Computed values

formula; symmetry; case; lab value; theory; remark; volume [Å^3/atom]
AuSr4; P2/m; -; -; PBEsol; -; 45.8
orthorhombic perovskite TmLaO3; -; -; -; r2SCAN; -; 14.7
Mn5MgBr12; C2/m; -; -; r²SCAN+U+rVV10; -; 26.9
Zr4MnPd3; P4/mmm; -; -; r2SCAN; -; 17.9
ZnFe4Mn; P-3m1; -; -; r2SCAN; -; 12.3
Sn5SeTe4; C2/m; -; -; GAM; -; 35.1
HfCs6S4; P63mc; -; -; r²SCAN+rVV10; -; 40.1
Si3Ge7; I-4m2; +2.4% uniaxial strain along [100]; -; GFN1-xTB (tight binding); -; 23.8
PdYP; P63/mmc; -; -; r2SCAN; -; 18.8
Tc2Lu5O12; C2/m; -; -; r2SCAN; -; 12.4
Ti2W2Co2CuAg; Pm; 2 + 2 superlattice; -; EAM (force field); doubtful: it relaxed to a cell whose proportions differ from the given one's by over 8%; 15.1
rock-salt SrTe; Fm-3m; -; -; r²SCAN+D3; -; 37.0
Ge2SiN4; I-42d; -2% uniaxial strain along [001]; -; r2SCAN; -; 10.6
SiGeO4; Cmmm; -; -; SevenNet-0 (machine-learned potential); -; 8.9
Sn4Mg3GeO8; Pm; at 3 GPa; -; rev-vdW-DF2; -; 15.2
Pt3CaB2; P6/mmm; -; -; SevenNet-l3i5 (machine-learned potential); -; 14.4
MnBaKBr5; C2/c; -; -; r²SCAN+U+rVV10; -; 38.8
FeSi2; P42/mnm; -; FeSi2 (P4/mmm): volume = 12.88 Å³/atom (diffraction); HSE06; -; 14.2
Ta6Ag2N5; P-3m1; -; -; LDA; -; 11.9
PmCeLi2Se4; P2/m; -; -; r2SCAN; -; 25.0
NpBi2Ag2S6; C2/m; -; -; r²SCAN+rVV10; -; 23.5
C7H9N; Fdd2; at 0.5 GPa; C7H9N (Fdd2) at ambient pressure: volume = 9.48 Å³/atom (120 K, diffraction); vdW-DF3-opt2; -; 8.5
HfCoF6; R-3; -; -; r²SCAN+U; -; 14.8
Ga2InAlPSb3; P1; P1 order with 83% unlike pairs; -; r2SCAN; -; 28.2
GeO2; Pnma; -; GeO2 (P42/mnm): volume = 9.22 Å³/atom (diffraction); r2SCAN; -; 12.1
AuCuPt2Ba4; R3m; 1 + 1 superlattice; -; r2SCAN; -; 39.0
B2 GaCo; -; +1.5% biaxial strain in the (111) plane; unstrained GaCo (Pm-3m): volume = 11.98 Å³/atom (diffraction); PET-OMat-S (machine-learned potential); -; 12.2
SnFe2Ti; P4/mmm; -; SnFe2Ti (Fm-3m): volume = 14.01 Å³/atom (diffraction); PBEsol; -; 13.3
La4Cu3Au; Pmm2; -; -; r2SCAN; -; 25.8
InZn3La; I4mm; -; -; LDA; -; 19.8
cobalt diselenide (CoSe2); R-3m; -; CoSe2 (Pa-3): volume = 16.76 Å³/atom (diffraction); r²SCAN+rVV10; -; 19.1
AgTiF6; P-1; +0.5% biaxial strain in the (001) plane; unstrained AgTiF6 (P-1): volume = 14.10 Å³/atom (diffraction); HISS; -; 16.1